Computed values

Within r2SCAN, tetragonal Ru9 Sn4 Ti6 [#82] is found to have a formation energy per atom of -0.64 eV per atom. BaHfN2 [P4/nmm] was studied in PBE, averaged at 300 K, where its ⟨mh*⟩ equals 0.803 m0. Within r2SCAN+rVV10, orthorhombic ordered Ba0.5Sr0.5HfO3 [#51] is found to have a crystallographic density Dx of 8.02 g/cm^3, a decomposition energy ΔEd (compound minus competing phases) of 12 meV/atom and a cohesive energy of 7.17 eV per atom. Within r2SCAN+rVV10, CsZnAs [Cmcm] is found to have a magnetic moment of 0.00 μB per atom. Within rSCAN, monoclinic ordered Ge0.5Si0.5O2 [#5] (ε_[001] = -1.5%, uniaxial) (remark: doubtful) is found to have a harmonic average of the effective mass of holes over crystal directions of 4.243 m0. Within PBE, monoclinic O6 Re2 Sc1 [#14] is found to have a crystallographic density Dx of 8.32 g/cm^3, a decomposition energy ΔEd (compound minus competing phases) of 19 meV/atom, a cohesive energy of 6.36 eV per atom and an electronic density of states at the Fermi level N(EF) of 0.35 per eV per atom. BaCuSi2O6 [P4/mmm] was studied in r2SCAN+rVV10, where its formation energy per atom equals -2.71 eV per atom. Within PBE, cubic Cd2 Pr1 [#227] (remark: 4f moments left out) is found to have a magnetic moment of 0.00 μB per atom. W2FeB2 [Immm] was studied in r2SCAN, where its V/N equals 10.3 Å^3/atom. Within HSE06+D3, rhombohedral F3 Lu1 [#148] is found to have a magnetic moment of 0.00 μB per atom. orthorhombic Ag1 Cl1 Cs1 I1 [#36] was studied in r2SCAN, where its V/N equals 36.1 Å^3/atom. A (010)-oriented surface of orthorhombic Ge2 Mo1 [#62] (film thickness 6.9 Å) was studied in PBE, where its E_vac − EF equals 4.50 eV. Cr2VO5 [C2/c] was studied in r2SCAN, where its crystallographic density Dx equals 4.92 g/cm^3, its decomposition energy ΔEd (compound minus competing phases) equals 34 meV/atom and its cohesive energy equals 5.70 eV per atom. Within r2SCAN+rVV10, hexagonal C1 N1 Nb2 [#187] is found to have a formation energy per atom of -0.85 eV per atom. A nanosheet of Cu1 F2 (constrained to the AgF2 lattice) was studied in PBEsol, where its magnetic moment equals 0.31 μB per atom. tetragonal Al1 Ga1 N3 Sc1 [#107] ([110], [001] shear strain component = +3%) was studied in PBEsol, where its harmonic average of the effective mass of holes over crystal directions equals 0.331 m0, its total energy per atom referenced to zero strain equals 5.355 meV/atom and its τ equals 5.853 GPa. Within r2SCAN, tetragonal Si1 Ta2 [#140] (P = 12 GPa) is found to have a ρ × λ parallel to the c axis of 15.13 10⁻¹⁶ Ω m². Within r2SCAN, hexagonal Ce1 Ru3 Si2 [#191] is found to have a calculated band gap of 0.00 eV. When it is measured, the band gap is 0 eV (a metal, no gap). orthorhombic B6 Cr2 Nd1 [#71] was studied in PBE, where its G equals 180 GPa and its modulus of elasticity in tension equals 430 GPa. Within PW91, wurtzite BeO [#186] (P = 6 GPa) is found to have a harmonic average of the effective mass of holes over crystal directions of 1.051 m0. A nanosheet of orthorhombic Bi1 Br2 Cl2 Li1 [#65] (1-layer) was studied in r2SCAN+rVV10, where its cleavage energy equals 0.23 J m⁻². orthorhombic F5 Rb1 Sn2 [#42] was studied in r2SCAN+rVV10, where its calculated EP at the smallest direct gap equals 3.65 eV. I-Cu2MoS4 [I-42m] was studied in r2SCAN+rVV10, where its formation energy per atom equals -0.52 eV per atom. Within PBEsol, orthorhombic Br1 In1 [#63] (remark: without LO-TO splitting) is found to have an ω_max(Γ) of 100 cm⁻¹. YRhIrSi2 [P4/nmm] was studied in r2SCAN, where its formation energy per atom equals -1.18 eV per atom. Within PBE0@PBE, rock salt CaS (-1.6% equibiaxial strain in (111)) is found to have a calculated band gap of 4.07 eV. When unstrained CaS (NaCl structure, Fm-3m) is measured, the band gap is 4.43 eV (2 K, indirect, X-Gamma). orthorhombic As1 Cl1 Hg2 [#51] was studied in r2SCAN+D4, where its smallest energy separation to the next band among states near the valence band maximum equals 0.00 eV, its lowest hole effective mass in any crystal direction equals 0.15 m0, its largest principal effective mass of holes equals 6.00 m0, its separation ΔE between the top valence band and the next lower band at the hole band edge equals 0.19 eV and its average effective mass of the heavier carrier equals 0.40 m0. V_{Y}^0 (site 1 of 2) in monoclinic ordered YTa0.5Nb0.5O4 [#5] (24-atom supercell) was studied in PBEsol, where its calculated electronic gap between occupied and empty levels equals 0.000 eV. the (111) face of diamond strained by −1.2% with two-thirds of its sites occupied by fluorine and one-third by hydrogen was studied in HSE06, where its ionization energy equals 7.23 eV and its electron affinity χ equals 1.89 eV. trigonal Cu1 Se2 Y1 [#156] was studied in r2SCAN, where its crystallographic density Dx equals 5.58 g/cm^3 and its cohesive energy equals 4.69 eV per atom. When Cu1 Se2 Y1 (trigonal, P-3) is measured, the density is 5.57 g/cm³ (X-ray). Within PBEsol, tetragonal Ga1 Ti1 Y1 [#129] is found to have a frequency of the lowest Γ-point optical mode (negative values denote imaginary frequencies) of 95.54 cm⁻¹, a phonon-induced electrical resistivity parallel to the basal plane at 300 K of 83.76 μΩ-cm, a ρc (phonon-limited, 300 K) of 129.5 μΩ-cm, an electron-phonon coupling parameter of 0.492 and an electron mean free path λ (300 K) of 2.238 nm. hexagonal Y1 Zn5 [#191] was studied in PET-OMAD-S (machine-learned potential), where its elastic stiffness coefficient c44 equals 58.32 GPa, its polycrystalline Poisson's ratio ν (Hill average) equals 0.261, its aggregate compressional wave velocity VP equals 4.675 km s⁻¹, its speed of sound (shear waves, polycrystal) equals 2.658 km s⁻¹ and its Debye temperature ΘD from the average sound velocity equals 347.4 K.